Computed values

| Crystal | Space group | Case | Functional | Result | experiment |
|---|---|---|---|---|---|
| B3 BeTe | - | strained +2.25% in shear between [110] and [001] | DD-RSH-CAM | theoretical smallest direct gap 4.458 eV | unstrained BeTe (F-43m): smallest direct gap 4.1 eV (298 K) |
| Au₂BrI | P4̄2₁m | under uniaxial strain of -1% in the [110] direction | evGW0@r²SCAN | theoretical smallest direct gap 2.640 eV | - |
| α-B | R3̄m | - | B3LYP | theoretical smallest direct gap 3.149 eV | B (amorphous): smallest direct gap 2.08 eV (298 K, onset of direct absorption, tentative assignment, 0.37 um film, optical absorption) |
| SiTe | Cmc2₁ | - | rVV10 | theoretical smallest direct gap 0.278 eV | - |
| CN2OSe2 | P212121 | - | HSE06+D3(BJ) | theoretical smallest direct gap 2.309 eV; median energy of the optical transitions 6.559 eV | - |
| Mo2SeTe3 | P2/m | sheet, 1 layer | HSE12 | theoretical smallest direct gap 1.743 eV | - |
| Be2Hg2STe3 | Pmm2 | -1% biaxial strain in the (001) plane | HSE | theoretical smallest direct gap 0.924 eV; energy relative to the unstrained cell 1.202 meV/atom; mean in-plane stress, positive in tension -0.751 GPa | - |
| zinc-blende BP | F-43m | +3% shear strain between [001] and [110] | HSE | theoretical smallest direct gap 3.934 eV | BP (F-43m): smallest direct gap 4.25 eV (film, photo- and electroreflectance) |
| Nb₂AuCuAg₄Te₈ | I4̄m2 | under 4.5 GPa | HSE | theoretical smallest direct gap 1.794 eV | - |
| BeAu2SnS4 | I-4 | on the lattice of BeAg2SnS4 | HSE | theoretical smallest direct gap 0.934 eV | - |
| BaSrSn2N4 | I-4 | +1% uniaxial strain along [110], other dimensions held | DSH+SOC | theoretical smallest direct gap 2.616 eV | - |
| Hg2Zn3STe4 | R3m | - | HSE | theoretical smallest direct gap 0.484 eV; hole mass (harmonic mean over directions) 0.158 m_e | - |
| Mg₃CdSe₃Te | R3m | - | GGA-PBEsol | theoretical smallest direct gap 1.594 eV | - |
| AlGaS₃ | Cc | under uniaxial strain of +1% in the [001] direction | EV93 | theoretical smallest direct gap 2.765 eV | - |
| AgGeP | R3m | constrained to the AuGeP lattice | HSE | theoretical smallest direct gap 1.902 eV | - |
| B₃P₂Sb | P3m1 | biaxial ε∥ = -1.5%, (0001) plane | sX-LDA | theoretical smallest direct gap 2.074 eV | - |
| As4S3O | P1 | -3% biaxial strain in the (001) plane | r²SCAN+D3(BJ) | theoretical smallest direct gap 1.146 eV | - |
| GaBPAs | Pmm2 | - | GW (G0W0 from HSE06) | theoretical smallest direct gap 1.335 eV | - |
| SnPb₄Se₃Te₂ | R3̄m | - | r²SCAN | theoretical smallest direct gap 0.601 eV | - |
| NbTl₂CsSe₄ | I4̄2m | constrained to the RbTl₂NbSe₄ lattice | HSE | theoretical smallest direct gap 2.759 eV | - |
| HfSn₄S₄Se₆ | P3m1 | constrained to the Sn₄GeS₄Se₆ lattice | GW (G0W0 from r²SCAN) | theoretical smallest direct gap 1.849 eV | - |
| BeZnSeTe | Pmm2 | - | DD-r²SCANH | theoretical smallest direct gap 2.628 eV | - |
| Zr3Ni4Sb2As2 | I-42m | - | B1WC | theoretical smallest direct gap 1.581 eV | - |
| GaYO₂S | P4mm | constrained to the YAlO₂S lattice | DSH | theoretical smallest direct gap 4.563 eV | - |